{"formula": "CaSn6Ta6", "sg": "P6/mmm, no. 191", "xc": "DFT (r2SCAN)", "theoretical band gap including spin-orbit coupling [eV]": 0.00}
{"formula": "Sr3PdBi3", "sg": "C2/m", "xc": "hybrid DFT (HSE06)", "theoretical band gap including spin-orbit coupling [eV]": 0.00}
{"formula": "Al4Ca2Pd3Pt", "sg": "P-4m2, no. 115", "xc": "DFT (r2SCAN)", "theoretical band gap including spin-orbit coupling [eV]": 0.00}
{"formula": "IrNb2Pd2", "sg": "Immm, no. 71", "xc": "DFT (r2SCAN)", "theoretical band gap including spin-orbit coupling [eV]": 0.00}
{"formula": "Au4MnZn7", "sg": "P-1, no. 2", "xc": "DFT (r2SCAN)", "theoretical band gap including spin-orbit coupling [eV]": 0.00}
{"formula": "Au6Mn3Pd2", "sg": "C2/m, no. 12", "xc": "DFT (r2SCAN)", "theoretical band gap including spin-orbit coupling [eV]": 0.00}
{"formula": "AgAu2Sb", "sg": "P4/mmm, no. 123", "xc": "DFT (r2SCAN)", "theoretical band gap including spin-orbit coupling [eV]": 0.00}
{"formula": "IrSiZr", "sg": "Pnma, no. 62", "xc": "DFT (r2SCAN)", "theoretical band gap including spin-orbit coupling [eV]": 0.00, "experiment": "band gap = 0 eV (a metal, no gap)"}
{"formula": "Au2Sr2Zn3", "sg": "C2/m, no. 12", "xc": "DFT (r2SCAN)", "theoretical band gap including spin-orbit coupling [eV]": 0.00}
{"formula": "MoPd3Pt3", "sg": "P63/m, no. 176", "xc": "DFT (r2SCAN)", "theoretical band gap including spin-orbit coupling [eV]": 0.00}
{"formula": "Pt5Rh5W2", "sg": "C2/m, no. 12", "xc": "DFT (r2SCAN)", "theoretical band gap including spin-orbit coupling [eV]": 0.00}
{"formula": "Ca4PdSn", "sg": "C2/c, no. 15", "xc": "DFT (r2SCAN)", "theoretical band gap including spin-orbit coupling [eV]": 0.00}
{"formula": "GeMg2Pt", "sg": "P63/mmc, no. 194", "xc": "DFT (r2SCAN)", "theoretical band gap including spin-orbit coupling [eV]": 0.00}
{"formula": "AuCaFeP", "sg": "P4/nmm, no. 129", "xc": "DFT (r2SCAN)", "theoretical band gap including spin-orbit coupling [eV]": 0.00}
{"formula": "BiHfNi", "sg": "Pmma, no. 51", "xc": "r2SCAN+rVV10", "theoretical band gap including spin-orbit coupling [eV]": 0.00}
{"formula": "Hf5ZrC6", "sg": "C2/m", "xc": "DFT (r2SCAN)", "theoretical band gap including spin-orbit coupling [eV]": 0.00}
{"formula": "Bi2InMg2", "sg": "P21/m, no. 11", "xc": "hybrid DFT (HSE06)", "theoretical band gap including spin-orbit coupling [eV]": 0.00}
{"formula": "ordered SnTe0.2S0.8", "sg": "C2/m, no. 12", "xc": "hybrid DFT (HSE06)", "theoretical band gap including spin-orbit coupling [eV]": 0.00}
{"formula": "Ag5Au2Pd5", "sg": "C2/m, no. 12", "xc": "DFT (r2SCAN)", "theoretical band gap including spin-orbit coupling [eV]": 0.00}
{"formula": "C3SbZr4", "sg": "P63/mmc, no. 194", "xc": "DFT (r2SCAN)", "theoretical band gap including spin-orbit coupling [eV]": 0.00}
{"formula": "Ir3NiSb4Sr2", "sg": "P-4m2, no. 115", "xc": "DFT (r2SCAN)", "theoretical band gap including spin-orbit coupling [eV]": 0.00}
{"formula": "BiGaGe7O18", "sg": "P42nm, no. 102", "xc": "hybrid DFT (HSE06)", "theoretical band gap including spin-orbit coupling [eV]": 2.05}
{"formula": "Pd3Te8V", "sg": "C2/m, no. 12", "xc": "r2SCAN+rVV10", "theoretical band gap including spin-orbit coupling [eV]": 0.00}
{"formula": "AlBiCdTe", "sg": "R3m, no. 160", "xc": "derived from HSE06 and from r2SCAN's bands fitted to HSE06's (with spin-orbit coupling)", "theoretical band gap including spin-orbit coupling [eV]": 0.08}
{"formula": "Fe9HfNb2", "sg": "R-3m, no. 166", "xc": "DFT (r2SCAN)", "theoretical band gap including spin-orbit coupling [eV]": 0.00}
{"formula": "Ga0.5In0.5Se", "sg": "P63/mmc, no. 194", "case": "statistically disordered mixed crystal", "xc": "hybrid DFT (HSE06)", "theoretical band gap including spin-orbit coupling [eV]": 1.45, "theoretical band-gap bowing [eV]": 0.30}
{"formula": "Sc2InS4", "sg": "Fd-3m", "xc": "hybrid DFT (HSE06)", "theoretical band gap including spin-orbit coupling [eV]": 0.00}
{"formula": "Bi4CdGa4S", "sg": "R3m, no. 160", "xc": "hybrid DFT (HSE06)", "theoretical band gap including spin-orbit coupling [eV]": 0.05}
{"formula": "Zr2IrAl", "sg": "P21/m", "xc": "DFT (r2SCAN)", "theoretical band gap including spin-orbit coupling [eV]": 0.00}
{"formula": "Hf6VBi2", "sg": "P-62m", "xc": "DFT (r2SCAN)", "theoretical band gap including spin-orbit coupling [eV]": 0.00}
{"formula": "BiTiZr", "sg": "P4/nmm, no. 129", "xc": "DFT (r2SCAN)", "theoretical band gap including spin-orbit coupling [eV]": 0.00}
{"formula": "Ba4CuNb3O12", "sg": "Im-3m, no. 229", "xc": "hybrid DFT (HSE06)", "theoretical band gap including spin-orbit coupling [eV]": 1.19}